Calculated properties

crystal  space group  expt.  functional  result
YPd5As  P4/mmm  -  r2SCAN meta-GGA  Eliashberg coupling constant λ 0.21; partial λ of the lowest three phonon branches relative to λ$_{tot}$ 35 %; T$_c$ 0.00 K; superconducting critical temperature T$_c$ (anisotropic calculation) 0.00 K; γ (with electron-phonon mass enhancement) 5.8 mJ/(K² mol of formula units); density of states at the Fermi level for both spins 0.29 per eV per atom
MgZr4Rh  P4/mmm  -  r2SCAN meta-GGA  Eliashberg coupling constant λ 0.45; partial λ of the lowest three phonon branches relative to λ$_{tot}$ 38 %; T$_c$ 0.52 K; superconducting critical temperature T$_c$ (anisotropic calculation) 0.64 K; T$_c$^McMillan 0.63 K; Allen-Dynes superconducting critical temperature 0.64 K
Hf$_2$N  No. 164  -  r2SCAN meta-GGA  Eliashberg coupling constant λ 0.59; partial λ of the lowest three phonon branches relative to λ$_{tot}$ 57 %; T$_c$ 2.7 K; superconducting critical temperature T$_c$ (anisotropic calculation) 3.1 K; T$_c$^McMillan 3.1 K; Allen-Dynes superconducting critical temperature 3.1 K
YRu$_3$B$_2$  No. 191  electron–phonon coupling constant = 0.43 (polycrystal, by McMillan's formula, inverted McMillan formula), superconducting temperature = 0.71 K (from the heat capacity, on a polycrystal)  r2SCAN meta-GGA  Eliashberg coupling constant λ 0.66; partial λ of the lowest three phonon branches relative to λ$_{tot}$ 44 %; T$_c$ 3.4 K; superconducting critical temperature T$_c$ (anisotropic calculation) 5.2 K; T$_c$^McMillan 3.9 K; Allen-Dynes superconducting critical temperature 4.0 K
La$_2$NiPt$_3$Si$_4$  No. 115  -  PBEsol with spin–orbit coupling  Eliashberg coupling constant λ 0.72; partial λ of the lowest three phonon branches relative to λ$_{tot}$ 37 %; T$_c$ 3.5 K; superconducting critical temperature T$_c$ (anisotropic calculation) 4.0 K; T$_c$^McMillan 4.0 K; Allen-Dynes superconducting critical temperature 4.1 K
TbZnSn  No. 194  -  r2SCAN meta-GGA  Eliashberg coupling constant λ 0.13; partial λ of the lowest three phonon branches relative to λ$_{tot}$ 10 %; superconducting T$_c$ without 4f moments 0.00 K; anisotropic superconducting T$_c$ neglecting 4f magnetic moments 0.00 K; γ (with electron-phonon mass enhancement) 1.2 mJ/(K² mol of formula units); density of states at the Fermi level for both spins 0.15 per eV per atom
HfSiSe  P4/nmm  -  r2SCAN meta-GGA  Eliashberg coupling constant λ 0.18; partial λ of the lowest three phonon branches relative to λ$_{tot}$ 30 %; T$_c$ 0.00 K; superconducting critical temperature T$_c$ (anisotropic calculation) 0.00 K; γ (with electron-phonon mass enhancement) 1.3 mJ/(K² mol of formula units); density of states at the Fermi level for both spins 0.16 per eV per atom